Simulation summary

| Crystal | Space group | lab value | Method | Remark | Phonon thermal conductivity along the c-axis at room temperature [W/m-K] |
|---|---|---|---|---|---|
| berndtite (SnS2) | P-3m1, No. 164 | SnS2 (P-3m1): thermal conductivity 3.45 W/(m K) (nanostructure, 16 nm, in the basal plane, 295 K, microfabricated thermoelectric measurement platform) | rev-vdW-DF2 | doubtful: two programs disagree under rev-vdW-DF2 | 2.028 |